Calculated properties

InSrP [Pnma] by r2SCAN+rVV10 → EFG V_zz (Sr) 3.16 ×10²¹ V/m², EFG asymmetry (Sr) 0.04, abs(C_Q) for Sr 23.3 MHz, highest Sr NQR frequency 3.88 MHz, EFG V_zz (In) 12.0 ×10²¹ V/m², EFG asymmetry (In) 0.40
Bi2PtRh [P-3m1] by r²SCAN → ħω_p (intraband, unscreened) 6.31 eV, smallest principal Drude plasma energy ħω_p 5.76 eV, lowest plasmon energy 13.99 eV, Q_LSP (−ε′/ε″) at 633 nm 0.67, absorptance averaged over the solar spectrum in the opaque limit 31 %, luminous transmittance T_lum for a 10 nm thin film 26 %
AlZnSbTe [R3m] by HSE06 → calculated smallest valence-to-conduction band separation at the same k-point 2.01 eV, calculated E_gap with SO coupling 1.77 eV
TaO2F [Cc] by HSE06 → calculated E_g 4.32 eV; vs lab value: TaO2F (perovskite-type with empty A site, Pm-3m): band gap = 4.1 eV (powder, diffuse reflectance)
Nb5Ge [P-62m] by r2SCAN+rVV10 → mean atomic volume 17.6 Å^3/atom
MnNiNd2O6 double perovskite, calculated at 300 K by r2SCAN+U → frequency below which phonons contribute 50% of κ_L 56 cm-1, frequency below which phonons contribute 90% of κ_L 190 cm-1
AlInLa [P31m], Sn substitutional on In, 1 of 9 replaced by r2SCAN+SOC → density of electronic states g(E) within roughly 0.4 eV on either side of the Fermi level 0.546 states/eV per atom
TeO2 [P-1], mobile holes (h⁺) by HSE06 + spin-orbit coupling → 600 K Seebeck coefficient when doped to 1e+18 carriers per cubic centimeter 770 uV/K, 600 K Seebeck coefficient when doped to 1e+19 carriers per cubic centimeter 572 uV/K, 600 K Seebeck coefficient when doped to 1e+20 carriers per cubic centimeter 373 uV/K, 600 K Seebeck coefficient when doped to 1e+21 carriers per cubic centimeter 172 uV/K
Cd2Ba2Sb3 [C2/m] by r2SCAN+rVV10 → mean Ba Bader volume 29.0 Å^3, mean Cd Bader volume 25.0 Å^3, mean Sb Bader volume 42.8 Å^3
P212121 BaSiO3(001) on Cmc21 Si2N2O(110) by r2SCAN+rVV10 → interface separation energy 1.50 J/m2, minimum atom–atom distance between film and substrate 1.66 Å, interface dipole potential step ΔV -1.80 eV
Ga2AlCrS6 [C2/c], at 600 K by r²SCAN → cubic anharmonicity of the forces at classical thermal amplitudes as a percentage of the harmonic term 23, percent 4-phonon contribution to τ⁻¹ of heat-carrying phonons 14, percentage of lattice thermal conductivity from wave-like tunnelling 13
hexagonal Li2O2 by r2SCAN+U+rVV10 → net magnetic moment μ 0.00 μB per atom